Crystal, Space group, lab value, Theory, Volume per atom [Å3/atom]
tetragonal bismuth oxybromide, P4/nmm, volume = 20.64 Å³/atom (diffraction), HSE06+D3, 20.0